r2SCAN gives MoZrN2 (No. 62) a volume of 10.9 Å3/atom.

r2SCAN predicts that ZrTi4N (C2/c) has a volume of 16.0 Å3/atom.

SevenNet-l3i5 (machine-learned potential) gives Ga3AlCa4O10 (No. 42) a volume of 12.5 Å3/atom.

r2SCAN gives NaV5Se8 (Cm) a volume of 21.0 Å3/atom.

PBEsol gives HgTe (No. 136) a volume of 36.6 Å3/atom. Experimentally, HgTe (F-43m) has a volume of 34.01 Å³/atom (diffraction).

r²SCAN+rVV10 gives Tb10Si3Sb3 (No. 189) a volume of 26.0 Å3/atom.

WC predicts that AgTi2 (No. 139) (-0.75% uniaxial strain along [100]) has a volume of 16.6 Å3/atom.

r²SCAN+rVV10 predicts that Bi4Pd3Ca2 (No. 139) has a volume of 25.0 Å3/atom.